Simulation summary

| Compound | Symmetry | Case | Functional | Remark | Result | expt. |
|---|---|---|---|---|---|---|
| Mg2CdZn2S5 | I-4m2 | +3% biaxial strain in the (001) plane, other dimensions held | DD-RSH-CAM | - | calculated minimum direct energy gap 3.868 eV | - |
| Ti2NiAu(110) slab | P4mm | 8.9 Å film | r²SCAN | - | work function Φ 4.42 eV | - |
| Na3Mg2FeO6 | C2/m | - | r²SCAN + SOC | - | spin magnetization 0.28 T | - |
| Y3ZnSn3 | C2/m | - | r²SCAN | - | number of electrons in occupied 5p states per Sn atom 3.1; normalized first moment of the occupied Sn 5p projected density of states about E_F -2.62 eV | - |
| melt-quenched amorphous Te-As-Se (26 at.% As and 24 at.% Se, balance Te) | - | - | r²SCAN+rVV10 | a learned potential made the glass | electronic contribution to the dielectric constant 14.2; static dielectric constant 25.5 | - |
| NaAuSe2 | C2/m | - | optPBE-vdW | - | volume per atom 26.8 Å^3/atom | NaAuSe2 (P21/c): volume 23.74 Å³/atom (diffraction) |
| Ca2MgAl | Fm-3m | - | r²SCAN+rVV10 | - | heat of formation -0.17 eV/atom | - |
| Mg2GeSe4 | Fd-3m | +1.5% biaxial strain in the (001) plane | GGA-PBEsol | - | elastic strain energy 2.188 meV/atom; average in-plane stress (σ_xx + σ_yy)/2 (tensile > 0) 1.027 GPa | - |
| InGa2AlAs4 | Pmm2 | +2.4% biaxial strain in the (100) plane | GGA-PBEsol | without LO-TO splitting | top zone-centre optical mode 353 cm^-1 | - |
| LiAgInF6 | P42nm | - | r²SCAN | - | mean-field ordering temperature 42 K; Curie-Weiss temperature θ_CW -42 K; total magnon bandwidth W_mag 22 meV; highest magnon speed 16 km s⁻¹ | - |
| P-3m1 SnS2(0001) on P42/mnm GeO2(110) | - | - | r²SCAN+rVV10 | - | work of interfacial separation 0.286 J m-2; shortest interfacial contact distance 3.00 Å; interface dipole -0.0637 eV | - |
| ScTiGe4 | - | slab cut parallel to the (010) plane, about 9 Å thick (on the ordered crystal's own axes), with Lu for the outermost Sc | r²SCAN | - | mean density of states in a window of roughly ±0.2 eV centred on E_F 0.532 states/eV per atom | - |